First-principles data

r2SCAN run on LaMg2N2 in P-3m1 finished: calculated band gap = 0.0 eV
TM run on Bi3Se4 in R-3m, +2% uniaxial strain along [0001] finished: calculated band gap = 0.0 eV
HSE06 run on Rb2CeCl8 in C2/m, no. 12 finished: calculated band gap = 2.9 eV
HSE12 run on Cr3Si-type V3Ge, +3.38% [001]/[110] shear strain finished: calculated band gap = 0.0 eV [measured: unstrained V3Ge (Pm-3n): band gap = 0 eV (a metal, no gap)]